Computed values

Task: estimate the DFT (r2SCAN) result for trigonal Sr2AgAs2H (P3m1, trigonal).
Answer: volumetric mass density 5.04 g/cc and energy above the lowest-energy combination of other phases 54 meV atom⁻¹

Q: What does hybrid DFT (HSE06) give for HfTaO3N (P21)?
A: The calculated smallest valence-to-conduction band separation at the same k-point is 4.51 eV.
Measurements on Ta0.5Hf0.5N0.5O1.5 (alloy, P21/c) find a smallest direct gap of 2.66 eV (diffuse reflectance).

Task: estimate the G₀W₀@r2SCAN (with r2SCAN's spin-orbit coupling added) result for Cs2NaSbCl6 double perovskite (Fm-3m).
Answer: calculated G0W0+SOC direct band gap 5.27 eV and calculated ΔE_g (direct minus fundamental, SOC-corrected G0W0) 0.21 eV

Q: What does DFT (r2SCAN) give for TaAuZn (F-43m)?
A: The volumetric mass density is 13.82 g/cc, the atomization energy per atom is 3.88 eV atom⁻¹ and the density of states at the Fermi level is 0.297 per eV per atom.

Task: estimate the optB86b-vdW result for orthorhombic indium monoiodide (InI) (Cmcm, orthorhombic).
Answer: volume per atom 36.5 Å³ per atom
In the lab, it shows a volume of 37.20 Å³/atom (diffraction).

Q: What does PET-OMat-S+D3(BJ) (machine-learned potential) give for brucite MgH2O2 (ε_[11-20] = -1%, uniaxial)?
A: The E_strain is 0.412 meV atom⁻¹ and the uniaxial stress (tension positive) is -1.628 GPa.

Q: What does DFT (r2SCAN) give for rhombohedral WMo2Te2O15 (R3c, rhombohedral) (remark: without LO-TO splitting)?
A: The maximum zone-center phonon frequency (no LO-TO splitting) is 1004 cm^-1.

Task: estimate the hybrid DFT (HSE06) result for rhombohedral ScVN2 (R-3m, rhombohedral).
Answer: calculated smallest valence-to-conduction band separation at the same k-point 1.46 eV

Q: What does DFT (r2SCAN) give for orthorhombic Ag3Pd5O12 (Immm, orthorhombic)?
A: The O p contribution to the DOS at the Fermi level is 51 %.

Q: What does DFT-PBEsol give for trigonal GaBP2 (P3m1, trigonal) (biaxially strained by +3.6% in the (0001) plane)?
A: The wavenumber of the lowest-lying optical phonon at the Brillouin zone centre (negative if imaginary) is 118.1 cm^-1, the Tr(κ_L)/3 at room temperature is 30.89 W/m-K, the κ_L perpendicular to c at room temperature is 31.68 W/m-K, the phonon thermal conductivity along the c-axis at room temperature is 29.32 W/m-K and the isotropic average of the lattice thermal conductivity tensor at room temperature in the absence of isotopic disorder is 32.38 W/m-K.

Q: What does r2SCAN+rVV10 give for cubic Tl2MnVCl6 (Fm-3m, cubic)?
A: The volumetric mass density is 5.00 g/cc and the atomization energy per atom is 3.62 eV atom⁻¹.

Task: estimate the DD-r2SCANH with spin-orbit coupling result for cubic Li3CuCl4 (P-43m, cubic).
Answer: calculated energy gap 6.60 eV

Task: estimate the DFT (LDA) result for ullmannite-type PdSbS.
Answer: volume per atom 19.0 Å³ per atom

Task: estimate the DFT-PBEsol result for HfZrN2 (P-6m2).
Answer: wavenumber of the lowest-lying optical phonon at the Brillouin zone centre (negative if imaginary) 156.9 cm^-1, basal-plane ρ_e-ph at room temperature 27.50 μΩ cm and electron MFP at room temperature 9.647 nm

Q: What does hybrid DFT (HSE06) give for tetragonal NaPuBi2 (P4/mmm, tetragonal)?
A: The net magnetization is 1.49 μB per atom.

Q: What does r2SCAN with the coupling to phonons give for hexagonal Zr5Ge3 (P63/mcm, hexagonal)?
A: The r2SCAN Sommerfeld coefficient is 9.39 mJ/(mol K²).